{"compound": "CsRbCdSiSe4", "space_group": "Pca21", "method": "r2SCAN meta-GGA", "computed Eg [eV]": 2.43}
{"compound": "NaTaN2", "space_group": "Pna21", "method": "HSE06 hybrid DFT", "computed Eg [eV]": 3.92}
{"compound": "Ga3Bi3Te4Se2", "space_group": "No. 2", "method": "r2SCAN meta-GGA", "computed Eg [eV]": 0.17}
{"compound": "TiIr2RhAl4 (11-20) surface", "space_group": "No. 166", "system": "film 6.4 angstroms in thickness", "method": "HISS", "remark": "not the ground state", "computed Eg [eV]": 0.00}
{"compound": "Sr3Ge2Sb4", "space_group": "P21/c", "method": "r2SCAN meta-GGA", "computed Eg [eV]": 0.65}
{"compound": "TaRuSb", "space_group": "F-43m", "method": "HSE06 hybrid DFT", "computed Eg [eV]": 1.30}
{"compound": "ordered AgCNTe0.75S0.25", "space_group": "No. 6", "system": "(001) plane strained biaxially by +4.5%", "method": "TASK", "computed Eg [eV]": 2.64}
{"compound": "Zr4S2Se5Te", "space_group": "P3m1", "system": "-1.5% biaxial strain in the (0001) plane, other dimensions held", "method": "DFT-LDA", "computed Eg [eV]": 0.00}
{"compound": "LaCe3Ti4O12", "space_group": "Pm", "method": "r2SCAN+U", "computed Eg [eV]": 0.72}
{"compound": "BaIrRhO6", "space_group": "P312", "method": "DFT (PBEsol)", "computed Eg [eV]": 0.00}
{"compound": "K6IBr3Cl2", "space_group": "C2/m", "method": "r2SCAN+rVV10", "computed Eg [eV]": 4.81}
{"compound": "Au5Zn", "space_group": "No. 189", "method": "HSEsol", "computed Eg [eV]": 0.00}
{"compound": "Li4Mn3SnO8", "space_group": "No. 12", "method": "HSE06 hybrid DFT", "computed Eg [eV]": 2.10}
{"compound": "thiospinel ZnCo2S4", "method": "r2SCAN meta-GGA", "computed Eg [eV]": 0.99}
{"compound": "Co2Hf3Ge4", "space_group": "C2/m", "method": "BEEF-vdW", "computed Eg [eV]": 0.00}
{"compound": "ScZrAu2Zn2", "space_group": "No. 164", "method": "r2SCAN meta-GGA", "computed Eg [eV]": 0.00}
{"compound": "Mg3ZnO2S2", "space_group": "Pmm2", "method": "HISS", "computed Eg [eV]": 3.51}
{"compound": "YbCu2Si2", "space_group": "I4/mmm", "method": "DFT (PBEsol)", "remark": "4f levels left out", "computed Eg [eV]": 0.00, "experimental value": "band gap 0 eV (a metal, no gap)"}
{"compound": "AgNiI4", "space_group": "No. 5", "method": "PBEsol+DMFT", "computed Eg [eV]": 0.00}
{"compound": "HfTiMoPd", "space_group": "No. 99", "system": "(001) plane strained biaxially by +3.6%", "method": "DFT (PBEsol)", "computed Eg [eV]": 0.00}
{"compound": "RbLiS", "space_group": "P4/nmm", "method": "r2SCAN meta-GGA", "computed Eg [eV]": 3.42}
{"compound": "C16H15N5O", "space_group": "No. 2", "method": "HSE06 hybrid DFT", "computed Eg [eV]": 3.62}
{"compound": "MnSn2", "space_group": "No. 139", "method": "DFT-LDA", "remark": "not the ground state", "computed Eg [eV]": 0.00}
{"compound": "ordered MnFeHf0.5Zr0.5Si2", "space_group": "No. 21", "system": "+3.6% [010]/[001] shear strain", "method": "PBEsol+DMFT", "computed Eg [eV]": 0.00}